[r2SCAN meta-GGA] Co3GeSb5 in No. 10: Co 3d PDOS at EF (states/eV/Co atom) = 0.16, Ge 4s PDOS at EF (states/eV/Ge atom) = 0.009, Ge 4p PDOS at EF (states/eV/Ge atom) = 0.053, Sb 5s PDOS at EF (states/eV/Sb atom) = 0.011, Sb 5p PDOS at EF (states/eV/Sb atom) = 0.076
[r2SCAN with HSE06 band edges] ordered Hf0.25Zr0.75O2 in No. 1, substitutional manganese impurity at the hafnium site: N_unpaired (q = +3) = 0.00, N_unpaired (q = +2) = 1, N_unpaired (q = +1) = 2, N_unpaired (q = 0) = 3, N_unpaired (q = -1) = 4, N_unpaired (q = -2) = 5
[HSE06+SOC] Ba2PdO3 in Immm, electrons: maximum PF/τ at 300 K with a Seebeck coefficient of at least 100 μV/K in magnitude = 15 ×10¹⁰ W/(m K² s)
[HSE06 hybrid DFT] ErSeO3Cl in No. 62, (010) facet, 3.5 Å thick film (remark: doubtful): calculated energy band gap = 5.06 eV
[CAM-B3LYP] KZnN3O6 in R3, on the lattice of KCdN3O6: calculated minimum vertical band gap = 7.726 eV
[r2SCAN meta-GGA] TiRhCoGa in F-43m (remark: not the ground state): magnetization M = 0.25 μ_B/atom
[r2SCAN meta-GGA] Ga8Ge in No. 69, (131) facet: γ_surf = 0.49 J m⁻²
[r2SCAN meta-GGA] Ba2CuF6 in Cmce: bulk modulus = 58 GPa
[SevenNet-0 (machine-learned potential)] Hg2SnSiAs4 in No. 82: wavenumber of the lowest-lying optical phonon at the Brillouin zone centre (negative if imaginary) = 24.78 cm⁻¹
[r2SCAN meta-GGA] Ni4InSb12 in No. 204: electronic DOS at the Fermi energy = 0.54 per eV per atom
[WC] TiNbPt6 in No. 123: atomic volume = 15.2 Å³/atom
[r2SCAN+rVV10 shifted to the HSE06 gap] ordered Mg0.2Cd0.8Se in No. 160: calculated onset–gap separation (E_onset − E_gap) = 0.04 eV, direct absorption onset at α = 10 μm⁻¹ = 3.10 eV, direct contribution to the absorption coefficient at 589 nm = 4.2 per μm, limiting efficiency of a 0.5-micrometre-thick solar cell based on the direct absorption spectrum = 25.9 %
[r2SCAN meta-GGA] TaWAl6 in No. 123: Al–Al nearest-neighbor distance = 2.70 angstrom, Ta–Al nearest-neighbor distance = 2.70 angstrom, W–Al nearest-neighbor distance = 2.70 angstrom
[r2SCAN meta-GGA] AlAu in P-6m2, 3 + 3 superlattice: atomic volume = 16.9 Å³/atom
[mBEEF] Ba4InO, (001) film, about 9 Å thick (on the ordered crystal's own axes), with Pb for the outermost Ba: work function = 2.41 eV
[r2SCAN+SOC] Ba3Al2S6 in No. 15, holes: thermoelectric power (TEP) at 300 K with doping of 1e+18 per cubic centimetre = 570 μV K⁻¹, thermoelectric power (TEP) at 300 K with doping of 1e+19 per cubic centimetre = 373 μV K⁻¹, thermoelectric power (TEP) at 300 K with doping of 1e+20 per cubic centimetre = 190 μV K⁻¹, thermoelectric power (TEP) at 300 K with doping of 1e+21 per cubic centimetre = 60 μV K⁻¹
[r2SCAN+rVV10] GaPSe2S2 in C2: bulk modulus = 28 GPa
[MACE-MPA-0 (machine-learned potential)] V2InN in No. 194: wavenumber of the lowest-lying optical phonon at the Brillouin zone centre (negative if imaginary) = 40.66 cm⁻¹
[r2SCAN meta-GGA] FeB7 in No. 44: heat of formation = 0.04 eV/atom
[DFT (PBEsol)] Y4AsSe3 in No. 194, (10-12) facet: work function = 3.12 eV
[r2SCAN meta-GGA] Sc3RuZn8 in No. 160: Drude plasma energy ħΩ_p = 2.51 eV, rms band velocity at the Fermi level = 2.86 ×10⁵ m/s, bulk resistivity × electron mean free path = 23.9 ×10⁻¹⁶ Ω m², ħω_p,min = 2.02 eV, largest principal plasma frequency = 2.72 eV, ρ0λ along the best axis = 20.5 ×10⁻¹⁶ Ω m²
[rMGGAC] MgFeGa in I4mm (remark: not the ground state): D(E) averaged from about 0.2 eV below to about 0.2 eV above EF = 0.584 states/eV per atom, avg. Fermi velocity vF = 3.914 10⁵ m/s, near-EF spin polarization = -45.54 %, maximum local spin moment = 2.414 μ_B
[r2SCAN meta-GGA] Co2Pt4CuAu in No. 99: crystallographic density Dx = 17 g cm⁻³
[Tersoff (force field)] SiC in P3m1 (remark: without LO-TO splitting): maximum zone-center phonon frequency (no LO-TO splitting) = 990 cm⁻¹; vs expt.: SiC (3-layer polytype, F-43m): highest zone-centre phonon = 795 cm⁻¹ (Raman)